V2(PO4)3 in No. 14 by r²SCAN+U → cell volume per atom 12.0 Å³/atom [experiment: volume 12.20 Å³/atom (diffraction)]
Ba2YCrO6 in No. 225 by r²SCAN+U → cell volume per atom 13.9 Å³/atom
Gd2Ni2O5 in No. 123 by HSE06 → cell volume per atom 11.6 Å³/atom
Zn2GeSiN4 in No. 121 by PBEsol → cell volume per atom 10.7 Å³/atom